First-principles data

At the rev-vdW-DF2 level, orthorhombic PbO shows an atomic volume of 20 Å³ per atom. When it is measured, the volume is 19.30 Å³/atom (diffraction).
According to r2SCAN + SOC, n-type conduction in tetragonal LiBeP [P4/nmm, no. 129] has a peak thermoelectric power factor per relaxation time at 300 K for a thermopower magnitude of 100 μV/K or more of 3.5 ×10¹⁰ W/(m K² s).
According to DD-r2SCANH, Ca3Ti2O7 [Cmc21] has a difference between the lowest direct and fundamental band gaps (E$_{dir}$ − E$_{g}$) in DD-r2SCANH of 0.05 eV.
At the r2SCAN+rVV10 level, rutile VO$_{2}$ [P4$_{2}$/mnm, no. 136] shows a near-Fermi-level density of states (DOS, window half-width ≈ 0.2 eV) of 0.456 states/eV per atom, a spin polarization near E$_{F}$ of 100 % and a maximum local spin moment of 1.117 Bohr magnetons.
According to r2SCAN meta-GGA, In5NP4 [R3m] (+3% uniaxial strain along [0001]) has a lowest ω$_{opt}$(Γ) (< 0 if imaginary) of 38.98 1/cm.
According to r2SCAN with HSE06 band edges, interstitial yttrium (Y$_{i}$) in orthorhombic Y$_{2}$W$_{3}$O$_{12}$ (remark: further charges may be stable) has a zero-phonon line for hole capture in charge state +2 of 3.47 eV, a structural relaxation energy after a defect of charge +2 captures a hole of 1.40 eV, a mean phonon energy E$_{ph}$ for capture of a hole by the +2 charge state of 75 meV, a HR factor S, lower limit (h⁺ capture, charge state +2) of 18.6, a classical energy barrier for hole capture by multiphonon emission at charge +2 of 0.76 eV and a peak photon energy emitted if hole capture by the +2 charge state is radiative of 2.07 eV.
According to PBEsol+DMFT at 600 K with a fixed double counting, cubic Fe$_{2}$TiAl [Fm$\bar{3}$m, no. 225] has a relative DMFT spectral weight of the magnetic ions at the poorer gap edge (taken as 0 for no gap or a gap set by a wide band) of 0.00 %.
At the r2SCAN meta-GGA level, monoclinic LaIr$_{2}$Al$_{3}$ [C2/m, no. 12] shows a calculated band gap including spin-orbit coupling of 0.00 eV.
At the r2SCAN meta-GGA level, SD-Li$_{2}$PO$_{2}$N shows a maximum e$_{33}$ over all directions of 0.90 C/m², a piezoelectric coefficient d$_{33}$ maximized over crystal orientation of 5.0 pC/N, a highest piezoelectric d constant for shear deformation of 6.6 pC/N, a magnitude of d$_{h}$ of 0.4 pC/N, an effective g$_{33}$ along the optimum direction of 66.6 mV m/N and a largest electromechanical coupling k_t² of 4.9 %.
At the r2SCAN meta-GGA level, tetragonal ScTi$_{4}$C$_{4}$O [I4/m, no. 87] (spin-orbit: if heavy) shows a r2SCAN electron-phonon resistivity at 300 K in the lowest-resistivity direction, including any SOC correction of 11.80 μΩ·cm, a ρ$_{max}$/ρ$_{min}$ over directions (r2SCAN, SOC-corrected where applicable) of 1.72, a r2SCAN Ziman electron-phonon resistivity at 77 K, SOC-corrected where applicable of 0.67 μΩ·cm, a relative temperature coefficient of the electron-phonon resistivity, d(ln ρ)/dT, at 300 K of 0.529 % per K, a r2SCAN Drude scattering time τ of electrons at 300 K, including any SOC correction of 19.4 fs and a r2SCAN plasma energy including any spin-orbit correction of 3.92 eV.
At the r2SCAN+rVV10 level, NiPSe4 [C2/m] shows an electronic density of states at the Fermi level N(E$_{F}$) of 0.46 per eV per atom.
According to r2SCAN meta-GGA, orthorhombic LaCo$_{5}$ [Imma, no. 74] has a Drude plasma frequency of 3.35 eV, an rms band velocity at the Fermi level of 2.92 ×10⁵ m/s, a product of electrical resistivity ρ and carrier mean free path λ of 17.2 ×10⁻¹⁶ Ω m², a lowest plasma frequency ω$_{p}$ of 3.10 eV, a plasma frequency along the direction where it is highest of 3.66 eV and a resistivity–mean free path product along the best axis of 16.1 ×10⁻¹⁶ Ω m².
At the HSE06 hybrid DFT level, trigonal Li$_{3}$YSc$_{2}$S$_{3}$Te$_{3}$ [P31m, no. 157] shows a cell parameter a of 7.042 Å, a unit cell dimension c of 6.890 Å, a crystallographic density D$_{x}$ of 3.809 g/cm^3, a mean distance to the closest neighbouring atom of 2.530 Å, a shortest S–neighbor distance in the first coordination shell of 2.382 Å and a maximum distance from S to its first-shell neighbors of 2.722 Å.
At the r2SCAN+U+rVV10 level, monoclinic Rb$_{2}$Cu$_{3}$NpF$_{12}$ [C2, no. 5] shows a 4p-projected electron count per Rb site in the occupied bands of 6.0, a DOS-weighted average of E − E$_{VBM}$ over occupied Rb 4p states of -9.54 eV, a 3d-projected electron count per Cu site in the occupied bands of 9.1, a DOS-weighted average of E − E$_{VBM}$ over occupied Cu 3d states of -4.11 eV, a 6d-projected electron count per Np site in the occupied bands of 1.1 and a DOS-weighted average of E − E$_{VBM}$ over occupied Np 6d states of -4.99 eV.
According to r2SCAN+U, quadruple perovskite PrCu3Fe4O12 (remark: without LO-TO splitting) has a highest Γ-point phonon frequency of 593 1/cm.
At the r2SCAN meta-GGA level, trigonal YSc$_{3}$C$_{2}$Te$_{2}$ [P3m1, no. 156] shows a phonon contribution to the basal-plane electrical resistivity at 300 K of 44.67 μΩ·cm, an electron-phonon coupling parameter of 0.242 and an electronic mean free path at T = 300 K of 7.907 nm.
According to PET-OMAD-S (machine-learned potential), trigonal CaCu$_{2}$Se$_{2}$ [P$\bar{3}$m1, no. 164] (remark: without LO-TO splitting) has a highest Γ-point phonon frequency of 217 1/cm.
According to r2SCAN meta-GGA, Mg13In3 [Amm2] has a PDOS(E$_{F}$) of indium 5s orbitals per eV per atom of In of 0.12 and a PDOS(E$_{F}$) of indium 5p orbitals per eV per atom of In of 0.36.
According to r2SCAN meta-GGA, monoclinic FeNi$_{6}$Rh$_{2}$ [C2/m, no. 12] has a PDOS(E$_{F}$) of iron 3d orbitals per eV per atom of Fe of 0.41, a PDOS(E$_{F}$) of nickel 3d orbitals per eV per atom of Ni of 0.88 and a PDOS(E$_{F}$) of rhodium 4d orbitals per eV per atom of Rh of 0.67.
At the r2SCAN meta-GGA level, Ba2CaPaO6 [P2_1/c] shows a magnetic moment on the protactinium atom of 0.06 Bohr magnetons.
According to optB86b-vdW, rhombohedral Ti$_{2}$V$_{2}$C$_{3}$ [R3m, no. 160] (pressure: 12 GPa) has a near-Fermi-level density of states (DOS, window half-width ≈ 0.2 eV) of 0.471 states/eV per atom.
At the r2SCAN meta-GGA level, Zr$_{2}$InC MAX phase shows a single-axis rms displacement u$_{rms}$ (Zr, 298 K) of 0.057 Å, a single-axis rms displacement u$_{rms}$ (In, 298 K) of 0.092 Å and a single-axis rms displacement u$_{rms}$ (C, 298 K) of 0.067 Å.
According to r2SCAN+rVV10, Ge2SbSe3 [P21/m] (at 300 K) has a phonon frequency at which cumulative κ$_{lat}$ reaches 50% of the total of 37 1/cm and a phonon frequency at which cumulative κ$_{lat}$ reaches 90% of the total of 91 1/cm.
According to r2SCAN+rVV10, triclinic SeS$_{2}$ [P1, no. 1] has an average electron effective mass of 0.74 m_0.